DFT results

Formula, Space group, System, Functional, Remark, Result, expt.
In4Te3, Pnnm, -, r2SCAN+rVV10, -, formation energy from the elements -0.38 eV/atom, "formation enthalpy = -235.5 kJ/mol (powder, 298.15 K, bomb calorimetry of the reaction with Te to InTe)"
fibrous red P, -, "substitutional C atom, site 2i at 0.04 0.1 0.35, in the growth that favours it most", r2SCAN+rVV10 with HSE06 band edges, -, formation energy at the VBM for charge state +1 2.27 eV; formation energy at the VBM for charge state 0 1.83 eV; formation energy at the VBM for charge state -1 2.88 eV, -
monoclinic Ag2PoSe3, C2/c, -, r2SCAN+rVV10, -, reflectance at 450 nm 62 %; reflectance at 550 nm 63 %; reflectance at 633 nm 64 %; reflectance at 650 nm 64 %, -
tetragonal Sn4CdZnSr4O2S12, P-4, on the lattice of Sr4ZnCdGe4O2S12, MACE-MPA-0 (machine-learned potential), -, compression modulus 52 GPa, -
Ti2NbZn, I4/mmm, (001) surface, DFT (r2SCAN), -, surface energy 1.91 J/m2, -
rhombohedral InCu2IrSc4, R-3m, -, DFT (r2SCAN), -, lattice parameter along the a axis 4.686 Å; c-axis length 23.04 Å, -
diamond cubic Si, Fd-3m, interstitial N, DFT (r2SCAN), -, transition level ε(+/0) measured from the VBM 0.23 eV; acceptor ionization energy (0/-) 0.58 eV, "Si (Fd-3m): defect level below the conduction band = 0.142 eV (for N, donor, implanted at 625 C, possibly interstitial N)"
tetragonal Zn2Rh4HfSi, P4/mmm, -, DFT (r2SCAN), -, density 11.17 g/cm^3; ⟨d_NN⟩ 2.589 Å; lattice parameter along the a axis 4.190 Å; c-axis length 6.340 Å; average distance from the Si site to its 8 nearest neighbors 2.548 Å, -
orthorhombic Cr2KF7, Cmmm, -, MGGAC, not the ground state, net magnetization 0.60 μ_B/atom, -
rhombohedral IrLa6O12, R-3, +1% biaxial strain in the (0001) plane, SevenNet-l3i5+D3(BJ) (machine-learned potential), -, V/N 16.1 A^3/atom, -
non-crystalline 37Ta2O5·34.2PbO·28.8ZrO2, -, -, r2SCAN+rVV10, a learned potential made the glass, clamped-ion relative permittivity 4.46; static dielectric constant κ 22.8, -
Ti2Pt2GeSi, R3m, -2.25% uniaxial strain along [0001], DFT (PBEsol), -, V/N 16.8 A^3/atom, -
NbO2(100)/PbSe(110) interface, -, -, r2SCAN+rVV10, -, W_sep 0.69 J/m2; minimum interfacial distance 2.45 Å, -
trigonal Hg2ZnSSe2, P3m1, -, r2SCAN+D3(BJ), -, average DOS within approximately ±0.2 eV of the Fermi level 0.406 states/eV per atom, -
orthorhombic ZnRhMg, Amm2, -, DFT (r2SCAN), -, shear modulus of elasticity 58.5 GPa; modulus of elasticity in tension 151 GPa; Poisson's ratio ν 0.29; density 7.31 g/cm^3; modulus of hydrostatic compression 122 GPa; universal anisotropy 0.61, -
orthorhombic InSbP4O14, Pna21, -, DFT (r2SCAN), -, number of 5s electrons per indium atom in filled states 0.5; VBM-referenced center of mass of the occupied In 5s partial DOS -6.50 eV; number of 5p electrons per indium atom in filled states 0.7; VBM-referenced center of mass of the occupied In 5p partial DOS -4.61 eV; number of 5s electrons per antimony atom in filled states 0.7; VBM-referenced center of mass of the occupied Sb 5s partial DOS -10.35 eV, -
ZrIrAl, Pnma, -, DFT (r2SCAN), -, C44 79.5 GPa; C55 9.7 GPa; C66 56.4 GPa, -
tetragonal CdMgSi2As4, I-4, "C atom occupying an As lattice site, in the growth that favours it most", r2SCAN with HSE06 band edges, -, midgap formation energy 2.12 eV, -
K2RaMnV2O8, P-3m1, -, hybrid DFT (HSE06), -, theoretical minimum vertical gap between the valence and conduction bands 4.22 eV; theoretical band gap in the presence of spin-orbit coupling 4.03 eV, -
CdS, R3m, -, r2SCAN+rVV10, -, theoretical VBM–CBM gap 1.54 eV, "CdS (wurtzite, zincblende): band gap = 2.42 eV (300 K, direct)"
non-crystalline Hf16.67Si16.67O66.67, -, "Al atom occupying a Si site, mean over sites, Fermi level at the valence band's top, against fcc Al and Si", DFT (r2SCAN), the same calculation in HSE06 failed its lab check; a learned potential made the glass, formation energy in charge state 0 1.86 eV; formation energy in charge state -1 2.39 eV, -
tetragonal IrTi, -, -0.8% uniaxial strain along [110], PBEsol+DMFT, -, largest local d moment surviving at long times in the paramagnet 0.151 μB; largest instantaneous d-shell magnetic moment 1.573 μB; ratio of the quasiparticle effective mass to the band mass 1.126, -
monoclinic SnHfCa2O6, C2/m, -, PBEsol0, -, theoretical E_g (direct) 6.551 eV, -
triclinic C12H8CoN8, P-1, -, r2SCAN+rVV10, -, electron DOS effective mass 14 m_0; electron effective density of states (Nc) at 300 K 1.2e+21 per cm³; energy separation to the next conduction band of the same spin 0.00 eV; m_h* (DOS) 12 m_0; N_v at 300 K 1.1e+21 per cm³; energy separation to the next valence band of the same spin 0.07 eV, -
rhombohedral MgSiF6, R-3, -, DFT (r2SCAN), -, shear modulus of elasticity 45 GPa; modulus of elasticity in tension 93 GPa, -
monoclinic NiCuAg2F6, P21/c, -, r2SCAN+U, -, principal EFG component V_zz at the Ni site -2.85 ×10²¹ V/m²; EFG asymmetry parameter η at the Ni site 0.05; Ni quadrupolar coupling constant C_Q (absolute value) 11.2 MHz; highest ν_NQR(Ni) 5.58 MHz, -
Cs2CoS2F, P-3m1, -, PET-OMAD-S (machine-learned potential), -, wavenumber of the lowest-lying optical phonon at the Brillouin zone centre (negative if imaginary) 50.70 cm⁻¹, -
monoclinic Zr3Sr2O8, C2/m, valence-band holes, r2SCAN + SOC, -, highest power factor normalised by the relaxation time at 300 K 12 ×10¹⁰ W/(m K² s); highest power factor normalised by the relaxation time at 600 K 19 ×10¹⁰ W/(m K² s); highest power factor normalised by the relaxation time at 900 K 21 ×10¹⁰ W/(m K² s), -
monoclinic (C2H5N4)(NO3), Cc, -, r2SCAN+rVV10, -, ⟨q_Bader⟩(C) 1.10 e; ⟨q_Bader⟩(H) 0.39 e; ⟨q_Bader⟩(O) -0.58 e; ⟨q_Bader⟩(N) -0.48 e, -
amorphous TiO2, -, "Br on O's site, mean over sites", hybrid DFT (HSE06), this method failed its lab check; a learned potential made the glass; only 2 of 6 sites gave a value, effective U for charge state 0 0.19 eV, -
tetragonal InHg2AgS4, I-42m, "(110) facet, terminated by a half layer of Hg2S2, with AgInS2 beneath", r2SCAN+rVV10, -, surface energy 0.47 J/m2, -
orthorhombic ZnAgF3, Cmcm, -, DFT (r2SCAN), -, number of 4d electrons per silver atom in filled states 10; VBM-referenced center of mass of the occupied Ag 4d partial DOS -0.64 eV; number of 3d electrons per zinc atom in filled states 10; VBM-referenced center of mass of the occupied Zn 3d partial DOS -3.95 eV; number of 2p electrons per fluorine atom in filled states 5.8; VBM-referenced center of mass of the occupied F 2p partial DOS -3.63 eV, -